DFT results

* GeBrF3 [Cmc21]: rev-vdW-DF2 formation energy -1.93 eV/atom
* hcp Y [P63/mmc], (0001)-plane biaxial strain: +1.5%, cell clamped out of plane: r²SCAN (remark: without LO-TO splitting) highest zone-center phonon 157 cm-1
* YRh2 [Fd-3m]: r2SCAN+SOC volume 17.6 Å³/atom [observed: volume = 17.29 Å³/atom (diffraction)]
* MnF3 [R-3]: PBE+U density 3.22 g/cm³ [observed: MnF3 (triclinic, distorted rhombohedral, P-1): density = 3.66 g/cm³ (powder, X-ray diffraction)]
* ordered In0.5Al0.5P [P3m1]: GFN1-xTB (tight binding) lowest optical phonon at the zone centre (negative if imaginary) 53.99 cm⁻¹
* SrCAs2 [R-3m]: PBEsol volume 33.1 Å³/atom
* LiY2Ga3 [P3m1]: r²SCAN magnetic moment 0.00 μB/atom
* CaMgCd [Pnma]: r²SCAN volume 27.1 Å³/atom
* LiBO2 [P41212]: r²SCAN magnetic moment 0.00 μB/atom
* BaZn [Pm-3m]: PBEsol formation energy -0.13 eV/atom
* Rb3NaPd2H4 [P21/m]: r²SCAN volume 21.6 Å³/atom
* BiGaO3 [Pc]: r2SCAN, of the electrons alone refractive index 2.072, birefringence 0.126
* hexagonal InGaO3 [P63/mmc]: r²SCAN formation energy -1.97 eV/atom
* rhombohedral CuScO2: PBEsol calculated band gap 2.17 eV [observed: optical gap = 3.88 eV (3-layer polytype, powder, UV-vis absorption spectra)]
* SnGeSi2O8 [C2]: PBE+D3(BJ) volume 14.0 Å³/atom
* Co(VO)2(PO4)2·4H2O [I4/m]: r2SCAN+U density 2.89 g/cm³, energy above competing phases -8 meV/atom
* BaMg4 [I4/mmm]: r²SCAN density 2.42 g/cm³, energy above competing phases 109 meV/atom, cohesive energy 1.75 eV/atom, states at Fermi level 0.79 per eV per atom
* HfMoN [P3m1], with the lattice vectors of HfMoC: r²SCAN resistivity at 300 K 29.1 μΩ cm
* Li2CAs2 [I4/mmm]: LDA (remark: without LO-TO splitting) highest zone-center phonon 1066 cm-1
* Ga2AlNAs2 [I-4m2]: PBEsol lowest optical phonon at the zone centre (negative if imaginary) 71.09 cm⁻¹
* SrSc2Ac2O7 [I4/mmm]: PBE density 6.84 g/cm³, energy above competing phases 40 meV/atom, cohesive energy 6.58 eV/atom
* Li2V3O7 [P1]: r2SCAN+U density 3.73 g/cm³, energy above competing phases 68 meV/atom
* CaAlSiH [P3m1], -2% (0001) biaxial strain: revPBE+D3(BJ) hole mass (harmonic mean over directions) 0.277 m_e, energy relative to the unstrained cell 8.381 meV/atom, mean in-plane stress, positive in tension -4.245 GPa
* cubic perovskite CaPdH3: r²SCAN phonon-limited resistivity at 300 K along the best direction in r2SCAN 4.28 μΩ cm
* TiMn4Al8 [I4/mmm]: BLYP volume 14.5 Å³/atom
* BeMnAlO4 [Pnma]: r2SCAN+U density 4.15 g/cm³
* ordered Sr0.5Ca0.5S [P63mc]: r2SCAN+rVV10 density 3.18 g/cm³, energy above competing phases 40 meV/atom, cohesive energy 5.02 eV/atom
* Ca2HfZrSb2 [P-4m2]: r2SCAN+rVV10 formation energy -0.87 eV/atom
* ilmenite NaBiO3: HSE06@PBE calculated band gap 2.59 eV [observed: band gap = 2.6 eV]
* YAlN2 [P3m1]: PBEsol+SOC electron effective mass 0.25 m_e
* Pd2SCl2 [I41/amd]: GW (G0W0 from r2SCAN) calculated band gap 1.93 eV
* Rb2NaZn3P3 [P-62m]: rev-vdW-DF2 density 3.63 g/cm³, energy above competing phases 34 meV/atom